Computed values

formula	symmetry	theory	bulk elastic modulus [GPa]	measured
CoTaZr	Fmmm	MACE-MPA-0 (machine-learned potential)	179	-
In2Rh	P4/mmm	r2SCAN	109	-
BaIn2As2	R-3m	r²SCAN+rVV10	50	-
half-Heusler BiGdPd	-	r2SCAN	84	-
zircon-type LuPO4	I41/amd	r2SCAN	163	bulk modulus = 169.3 GPa (Hill average of elastic constants measured by Brillouin scattering)
Cl2H6N2Pt	P-1	r²SCAN+rVV10	20	-
GaGeTe2Y4	P2/m	r²SCAN+rVV10	64	-
Sr7Cu8MnO16	I-4m2	r²SCAN+U	120	-
Ga2Se3TeZn	P2/m	r²SCAN+rVV10	36	-
LaMg8Zn4	I4/mmm	r2SCAN	51	-
Sc3ZrRu4	R-3m	r2SCAN	163	-
As2C2Hf3V	P3m1	r2SCAN	168	-
PdSiTi	P6_3mc	HSE06	164	-
AgAu4Y5	P4/mmm	r2SCAN	89	-
CdPbSe2	C2/m	PBEsol	60	-
Al3AsInSb3	R3m	PBEsol	54	-